With BEEF-vdW, we obtain for triclinic Mo4Nb in P-1, triclinic a cell volume per atom of 16.3 A^3/atom.
With r²SCAN, we obtain for hexagonal Ir7Ta in P-6m2, hexagonal a cell volume per atom of 14.5 A^3/atom.
Calculations on orthorhombic AuPd3Y4 in Pmm2, orthorhombic with r²SCAN yield a cell volume per atom of 22.7 A^3/atom.
In the lab, Ca3BN3 (P4/mmm) shows a volume of 14.78 Å³/atom (diffraction). With HSE06, we obtain for hexagonal Ca3BN3 in P6_3/m, hexagonal a cell volume per atom of 14.1 A^3/atom.